DFT results

## 2H-VS2
rVV10 results
remark: without LO-TO splitting
ω_max(Γ): 403 1/cm
experiment: VS2 (P-3m1): highest zone-centre phonon 390 cm⁻¹ (powder, 5 K, far-infrared absorption in a CsI pellet)

## Ca1 H2 O2 [C2/c]
DFT (r2SCAN) results
remark: without LO-TO splitting
ω_max(Γ): 3801 1/cm
experiment: Ca1 H2 O2 (P-3m1): highest zone-centre phonon 3620 cm⁻¹ (Raman spectroscopy)

## Cu1 Sb1 Si1 Te4 [I-4]
DFT (r2SCAN) results
remark: without LO-TO splitting
ω_max(Γ): 346 1/cm

## Li2AuBr [Fm-3m]
PET-MAD-S 1.6 (machine-learned potential) results
remark: without LO-TO splitting
ω_max(Γ): 200 1/cm

## As2Te2S [R-3m]
r2SCAN+rVV10 results
remark: without LO-TO splitting
ω_max(Γ): 233 1/cm

## ordered ScGa0.5Al0.5 [Fm-3m]
MACE-MPA-0 (machine-learned potential) results
remark: without LO-TO splitting
ω_max(Γ): 251 1/cm

## Cr1 In3 Mg2 S8 [R-3m]
DFT (r2SCAN) results
remark: without LO-TO splitting
ω_max(Γ): 368 1/cm

## Ba1 Ca2 O1 P2 Sr1 [I4mm], uniaxial [001] strain of -1%
DFT (r2SCAN) results
remark: without LO-TO splitting
ω_max(Γ): 379 1/cm